First-principles data

* scandium aluminum arsenide Sc5Al2As (space group I4/mcm, #140): DFT-r2SCAN CIELAB lightness L* 75, color coordinate a* 3, b* value 4, chroma (C*ab) 5
* CuC4N2H4Cl2(0 0 1) (space group C2/m, #12), outermost layer Cl, subsurface 2 H: r²SCAN+rVV10 sphere-integrated magnetic moment of the topmost copper atoms 0.59 Bohr magnetons
* Sr-Sn compound Sr2Sn (space group Pnma, #62), 600 K: DFT-r2SCAN lattice thermal conductivity along the a axis 0.58 W/m-K, lattice thermal conductivity along the b axis 0.59 W/m-K, κL along c 0.60 W/m-K
* chromium bismuth oxide CrBiO3 (space group Pm-3m, #221): r²SCAN+rVV10 (remark: not the ground state) mean atomic volume 11 A^3/atom [observed: CrBiO3 (C2/c): volume 11.77 Å³/atom (80 K, diffraction)]
* C4H8Cl2N8Zn (space group P-1): DFT-r2SCAN Eg (r2SCAN, no SOC) 4.89 eV
* Hf3Ni (space group P4/mmm): MACE-MPA-0 (machine-learned potential) Hill-averaged shear modulus GH 41.74 GPa, VRH-averaged elastic modulus E 111.5 GPa, elastic stiffness c11 192.4 GPa, elastic stiffness c12 66.56 GPa, elastic stiffness c13 92.80 GPa, elastic stiffness c33 138.0 GPa
* Sr2SbH (space group P4/nmm, #129), 600 K: r²SCAN+rVV10 median free path ℓ of the phonons that carry heat 7.5 nm, median group speed of heat-conducting phonon modes 1.9 km/s, median phonon lifetime (heat-carrying modes) 4.3 ps
* ZrCuSiAs-type LaZnAsO (space group P4/nmm, #129), zirconium-on-lanthanum substitution: DD-RSH-CAM (1+/0) donor level above the valence band 1.43 eV, (1+/0) donor level below the conduction band 0.13 eV
* BaBiO(AsO4) (space group P-1, #2): GW (G0W0 from r²SCAN) calculated Eg^dir 5.65 eV, Z factor at the valence band edge 0.79, quasiparticle weight at the conduction band minimum 0.83, calculated band gap with SOC 5.32 eV, calculated spin-orbit-corrected direct band-gap energy 5.32 eV
* orthorhombic LaScO3: revTPSS calculated Eg^dir 4.10 eV [observed: band gap 6.0 eV (onset of optical conductivity)]
* sodium lithium uranium sulfide NaLi2US4 (space group I-4m2, #119): DFT-HSE06 calculated Eg^dir 2.26 eV
* Mg8Ir2Bi3 (space group Cmmm): DFT-r2SCAN 450 nm reflectance 47 %, 550 nm reflectance 55 %, 633 nm reflectance 58 %, 650 nm reflectance 58 %
* Sc-Ru-Zn compound Sc2RuZn (space group Fm-3m, #225): DFT-r2SCAN 450 nm reflectance 47 %, 550 nm reflectance 49 %, 633 nm reflectance 42 %, 650 nm reflectance 40 %
* Sc2InGaO6 (space group R3), R3 order with 33% unlike pairs: DFT-PBEsol energy relative to the R-3 ordering with 67% unlike pairs -5.600 meV atom⁻¹
* lithium hafnium oxide Li2HfO3 (space group Cmmm, #65): DFT-r2SCAN bulk modulus B 134 GPa
* Ca-Sc-Al compound CaSc4Al5 (space group P4/mmm, #123): DFT-r2SCAN (remark: metallic, and in good metals electrons carry most of the heat) bulk-to-shear modulus ratio 1.67, vl 6.54 km/s, transverse wave speed cT 3.77 km/s, average acoustic velocity 4.19 km/s, Debye temperature 457 K, minimum lattice thermal conductivity κ_min 1.1 W/m-K
* lithium tantalum niobium oxide Li2TaNbO6 (space group P4mm, #99): DFT-r2SCAN electron effective mass for density of states calculations 1.5 m_0, effective density of states in the conduction band at room temperature 4.4e+19 cm⁻³, energy separation to the next conduction band 1.65 eV, mh 1.8 m_0, hole DOS mass mdh 8.2 m_0, effective density of states in the valence band at room temperature 5.9e+20 cm⁻³
* C6H3B3F9K3 (space group P-1, #2): r²SCAN+rVV10 average partial charge on potassium by Bader partitioning 0.91 e, average partial charge on boron by Bader partitioning 2.39 e, average partial charge on carbon by Bader partitioning -0.36 e, average partial charge on hydrogen by Bader partitioning 0.01 e, average partial charge on fluorine by Bader partitioning -0.86 e
* Ir-Ni-Zn compound Ir2Ni8Zn (space group C2/m, #12), (0 0 1)-oriented surface, 10.9 Å thick film: DFT-r2SCAN total magnetic moment per atom 0.7 μ_B/atom
* rubidium thulium oxide RbTmO2 (space group R-3m, #166), native thulium interstitial: DFT-HSE06 (remark: 4f levels left out) (3+/1+) transition level above the valence band 3.58 eV, (3+/1+) transition level below the conduction band 1.57 eV
* LaBiO2Se (space group Amm2, #38): DFT-r2SCAN calculated Eg^dir 1.66 eV
* η-AuSn4 (space group Ccce, #68), +1.6% strain along [001], no Poisson relaxation: MACE-MPA-0 (machine-learned potential) (remark: without LO-TO splitting) highest Γ-point phonon frequency 117 1/cm
* Ba3Ge2N2(0 0 1) (space group P21/m, #11), outermost layer BaGe, subsurface N: r²SCAN+rVV10 E_vac − EF 2.4 eV
* rubidium uranium titanium telluride Rb3U2TiTe6 (space group C2/m, #12): r²SCAN+rVV10 total magnetic moment per atom 0.6 μ_B/atom